Calculations on Zr2Rh2Ge in C2/c with r²SCAN yield a real part of the dielectric constant at a wavelength of 633 nm of 0.22 and a dielectric loss factor ε″ at 633 nm wavelength of 24.

Calculations on Sc2Ni3Pt3 in Pmmm with r²SCAN yield a μ_Sc of -0.07 μB.

Calculations on Cr8Al3B in P422 (on the lattice of W8Al3B) with r²SCAN yield a wavenumber of the lowest-lying optical phonon at the Brillouin zone centre (negative if imaginary) of 76.37 cm⁻¹.

Calculations on Y₄PdS₂ in Cmcm with r²SCAN yield a number of electrons in occupied 4d states per Y atom of 2.0, a band center ε_4d − E_F of occupied Y states of -2.43 eV, a number of electrons in occupied 4d states per Pd atom of 9.2, a band center ε_4d − E_F of occupied Pd states of -3.28 eV, a number of electrons in occupied 3p states per S atom of 4.6 and a band center ε_3p − E_F of occupied S states of -5.17 eV.

Calculations on Pd5Zn in Cmmm with PBEsol yield a wavenumber of the lowest-lying optical phonon at the Brillouin zone centre (negative if imaginary) of 124.4 cm⁻¹.

With r²SCAN, we obtain for Y₂Cu₃AuAl₄ in P4̄m2 a bare plasma frequency ω_pl of 5.57 eV, a root-mean-square Fermi velocity of 6.95 ×10⁵ m/s, a ρλ of 11.5 ×10⁻¹⁶ Ω m², a smallest principal plasma frequency of 4.80 eV, a maximum plasma frequency of 5.92 eV and a figure of merit ρλ along the optimal transport axis of 10.1 ×10⁻¹⁶ Ω m².

With r²SCAN, we obtain for CrAu₁₂Zn₃ in P4/mmm a chromium 3d density of states at the Fermi energy per eV per chromium atom of 0.38, a gold 5d density of states at the Fermi energy per eV per gold atom of 0.10 and a zinc 3d density of states at the Fermi energy per eV per zinc atom of 0.003.

Calculations on a Mo self-interstitial in Y₆MoO₁₂ in R3̄ with HSE06 yield a zero-phonon transition energy for electron capture by the q = +6 defect of 2.11 eV and a mean energy of the phonons coupled to electron capture by a center of charge +6 of 72 meV.

Calculations on gamma-diindium triselenide in P6₁ with r²SCAN+rVV10 yield an rms displacement of In along c at 298 K of 0.144 angstrom, an rms displacement of In perpendicular to c at 298 K of 0.128 angstrom, an rms displacement of Se along c at 298 K of 0.131 angstrom and an rms displacement of Se perpendicular to c at 298 K of 0.124 angstrom.

Calculations on Cs2Na3InO4 in P21/c with r²SCAN yield a m_e* of 0.38 mₑ.

With r²SCAN+SOC, we obtain for a Mg-on-Zn substitution in Ru₂ZnAl₃ in P4/mmm (site fraction 1/4) a near-Fermi-level density of states (DOS, window half-width ≈ 0.4 eV) of 0.301 states/eV per atom.

Calculations on NiAuAl4 in P3m1 with PET-OMat-S (machine-learned potential) yield a Voigt–Reuss–Hill shear modulus of 32.69 GPa, an E_VRH of 88.99 GPa, a single-crystal elastic constant C11 of 125.5 GPa, a single-crystal elastic constant C12 of 83.32 GPa, a single-crystal elastic constant C13 of 90.08 GPa and a single-crystal elastic constant C33 of 214.0 GPa.

Calculations on gallium(II) sulfide in R3̄m with HSE06 yield a high-frequency dielectric constant of 5.68, an index of refraction (n) of 2.38, a refractive index anisotropy (Δn) of 0.305, a below-bandgap Fresnel reflectance of 0.167 and a high-frequency polarizability α_∞ of 6.29 Å³ per formula unit. Experimentally, GaS (P63/mmc) has a refractive index of 2.715 (at 633 nm). Experimentally, GaS (hexagonal, P63/mmc) has an electronic permittivity of 5.3 (along c).

With r²SCAN+rVV10, we obtain for K2BaPaTe4 in P2/m an energy above hull (E_hull) of 29 meV per atom, a cohesive energy of 4.07 eV per atom, a density of 5.02 g/cm³ and a SOC-corrected formation energy of -1.449 eV per atom.

Calculations on a complex of a Ca-on-Y substitution and H in an interstitial position in bixbyite yttrium(III) oxide with PBE0 yield a (0/+1) CTL above the VBM of 0.77 eV and a (-2/0) CTL above the VBM of 4.25 eV.

With r²SCAN, we obtain for CsCu3O2 in P-3m1 a mean vibrational wavenumber of the Cs sublattice of 48 cm⁻¹, a mean vibrational wavenumber of the Cu sublattice of 175 cm⁻¹ and a mean vibrational wavenumber of the O sublattice of 461 cm⁻¹.

Calculations on a cubic LiI(100)/cubic Gd₂O₃(110) stack with r²SCAN+rVV10 yield a separation work of 0.85 J m-2, a closest atomic contact across the interface of 1.77 angstrom and an interfacial dipole of 1.32 eV.

With r²SCAN, we obtain for Ag₂BeGeS₄ in I4̄ a longitudinal piezoelectric e constant maximised over direction of 0.27 C/m², a piezoelectric coefficient d_33 maximized over crystal orientation of 5.7 pC/N, a highest shear-mode piezoelectric charge coefficient of 14.2 pC/N, an unsigned hydrostatic piezo coefficient d_h of 0.0 pC/N, a max. longitudinal piezo voltage constant g of 68.1 mV m/N and a largest squared electromechanical coupling coefficient for thickness vibration of 0.8 %.

Calculations on monoclinic gallia with PBEsol (remark: without LO-TO splitting) yield a maximum zone-center phonon frequency (no LO-TO splitting) of 733 cm⁻¹. In the lab, it shows a highest zone-centre phonon of 767.3 cm⁻¹ (beta, monoclinic, 293 K, polarized micro-Raman).

Calculations on K₂HgSnPo₄ in I4̄2m with r²SCAN+rVV10 yield a m_e* of 0.19 mₑ.

Calculations on KRhUSe₃ in Cmcm with r²SCAN+rVV10 yield a NN Rh–Se separation of 2.44 angstrom, a NN U–Se separation of 2.82 angstrom and a NN K–Se separation of 3.27 angstrom.

With r²SCAN+U, we obtain for Ba₂FeScO₆ in Fm3̄m (temp. 300 K) a frequency at which the normalised accumulated lattice thermal conductivity reaches 50% of 73 cm⁻¹ and a frequency at which the normalised accumulated lattice thermal conductivity reaches 90% of 254 cm⁻¹.

With r²SCAN, we obtain for La₄Pd₁₂Si in Im3̄m an average atomic basin volume of lanthanum from Bader analysis of 18.8 Å3, an average atomic basin volume of palladium from Bader analysis of 19.0 Å3 and an average atomic basin volume of silicon from Bader analysis of 11.8 Å3.

With r²SCAN, we obtain for a complex of a Be-on-Si substitution and a P-on-C substitution in 4H-silicon carbide an association energy for Be_Si[0] + P_C[+1] → (Be_Si-P_C)[+1] (> 0 is attractive) of 1.19 eV, an association energy for Be_Si[-1] + P_C[+1] → (Be_Si-P_C)[0] (> 0 is attractive) of 1.40 eV and an association energy for Be_Si[-2] + P_C[+1] → (Be_Si-P_C)[-1] (> 0 is attractive) of 1.78 eV.